Computed values

crystal & symmetry & system & theory & remark & result & experimental value \\
\hline
SbBr$_{4}$ & No. 215 & - & r2SCAN+rVV10 & - & intraband plasma frequency for a-axis polarisation 2.32 eV; ħω_p,b 2.32 eV; plasma frequency along the c axis 2.32 eV; maximum plasma frequency over all directions 2.32 eV & - \\
Na4SrF6 & R-3c & - & r²SCAN & - & m$_{h}$ (∥ ab) 4.7 m_0; hole eff. mass (c direction) 4.9 m_0 & - \\
Sc$_{5}$Ru$_{4}$Pd & No. 123 & - & r²SCAN & - & avg. Im ε$_{inter}$ for λ from 800 to 2500 nm 19 & - \\
ordered PbS$_{0.2}$Se$_{0.6}$Te$_{0.2}$ & No. 160 & - & r2SCAN+SOC & doubtful: the gap is so narrow that the bands may be crossed or inverted & computed electronic band gap 0.14 eV & - \\
zinc-blende GaAs & F-43m & B on Ga's site next to Ga on As's site & r²SCAN & B_Ga–Ga_As(-2) can rearrange into a lower defect; B_Ga–Ga_As can rearrange into a lower defect & (−1/−2) double acceptor level above the valence band 0.58 eV & - \\
ordered Mg$_{0.25}$Hg$_{0.5}$Cd$_{0.25}$Te & No. 121 & - & r2SCAN and r2SCAN+rVV10 & - & ordinary refractive index 3.003; n (E ∥ c) 2.948 & - \\
GeSeS & C2/m & - & r2SCAN+rVV10 & - & enthalpy of formation -0.31 eV per atom & - \\
SmRhSn & P-62m & - & r²SCAN & - & imaginary part of the dielectric constant due to interband transitions at 3 eV 15; imaginary part of the dielectric constant due to interband transitions at 5 eV 8.8 & - \\
Cd$_{6}$S$_{5}$Se & No. 146 & Zn dopant on a Cd site (ZnCd) (site 1 of 4), site fraction 1/12 & PBEsol & - & substitution energy E$_{sub}$ -0.27 eV & - \\
Ba24Si7O36(AsO4) & I-4m2 & - & r2SCAN0 & - & V/N 16.6 A^3/atom & - \\
hexagonal antiperovskite Ba$_{3}$SbN & - & Sb self-interstitial (Sb$_{i}$) & r2SCAN+rVV10 with HSE06 band edges & - & (+2/+1) double donor level below the conduction band 1.43 eV; (+1/−1) transition level above the valence band 0.38 eV; (+1/−1) transition level below the conduction band 1.05 eV & - \\
TbCu4In & F-43m & (100) surface, ending in 2 Cu over In & r²SCAN & - & work function Φ 4.15 eV & - \\
fcc Au(111) contact on SiC(110) (F$\bar{4}$3m) & - & - & r2SCAN+rVV10 with HSE06 band edges & this method failed a lab check: a barrier's change between two metals on one substrate & n-type Schottky barrier 0.594 eV; p-type Schottky barrier 1.63 eV & Au on SiC: Schottky barrier for electrons = 1.4 eV (300 K, n-type; average where reported values spread); Au on SiC (4H): Schottky barrier for holes = 1.57 eV ((0001) face, I-V) \\
La$_{5}$AuAl$_{19}$ & No. 107 & - & r²SCAN & - & real part of the dielectric constant at a wavelength of 633 nm -3.3; imaginary part of the relative permittivity at 633 nm 26 & - \\
strontium nitride bromide & No. 166 & temp. 600 K & r²SCAN & - & phonon frequency below which 50% of the heat is carried for a grain size of 100 nm 71 cm-1; phonon frequency below which 90% of the heat is carried for a grain size of 100 nm 148 cm-1 & - \\
α-Mg$_{3}$Sb$_{2}$(0001)/trigonal SnSe$_{2}$(0001) heterojunction & - & - & r2SCAN+rVV10 with HSE06 band edges & - & valence band offset (film relative to the substrate) 1.36 eV; conduction band offset (film relative to the substrate) 0.611 eV & - \\
NaSbN$_{2}$ & No. 160 & - & rev-vdW-DF2 & - & magnetic moment 0.00 Bohr magnetons per atom & - \\
Sr$_{3}$Ir$_{7}$Zn$_{2}$ & No. 166 & - & r²SCAN & metallic, and in good metals electrons carry most of the heat & K/μ 2.91; longitudinal sound velocity v$_{L}$ 4.22 km s⁻¹; transverse sound velocity 2.05 km s⁻¹; average speed of sound 2.30 km s⁻¹; Debye characteristic temperature 260 K; minimum lattice thermal conductivity κ$_{min}$ 0.67 W/m·K & - \\
Mg$_{2}$P$_{2}$Se$_{6}$ & No. 148 & Cl dopant on a Se site (ClSe) & DD-RSH-CAM & - & (+1/0) donor level above the valence band 1.44 eV; (+1/0) donor level below the conduction band 1.99 eV; (0/−1) acceptor level above the valence band 1.54 eV; (0/−1) acceptor level below the conduction band 1.90 eV & - \\
C5H5FAtN & P21/m & - & PET-MAD-S 1.6+D3(BJ) (machine-learned potential) & - & V/N 14.8 A^3/atom & - \\
LaGaAl & No. 156 & - & r²SCAN & - & V/N 24.8 A^3/atom & - \\
CClN & No. 59 & at 3 GPa & rVV10 & without LO-TO splitting & ω$_{max}$(Γ) 2232 cm-1 & CClN (Pmmn) at ambient pressure: highest zone-centre phonon = 2210 cm⁻¹ (polycrystal, 78 K, Raman) \\
LiAgB$_{2}$S$_{4}$ & No. 82 & - & PET-OMat-S+D3(BJ) (machine-learned potential) & - & enthalpy of formation -0.64 eV per atom & - \\
CdAl$_{4}$O$_{7}$ & No. 15 & electrons in the conduction band & HSE06 with spin–orbit coupling & - & thermoelectric power (TEP) at 300 K with doping of 1e+18 per cubic centimetre -381 μV K⁻¹; thermoelectric power (TEP) at 300 K with doping of 1e+19 per cubic centimetre -192 μV K⁻¹; thermoelectric power (TEP) at 300 K with doping of 1e+20 per cubic centimetre -59 μV K⁻¹ & - \\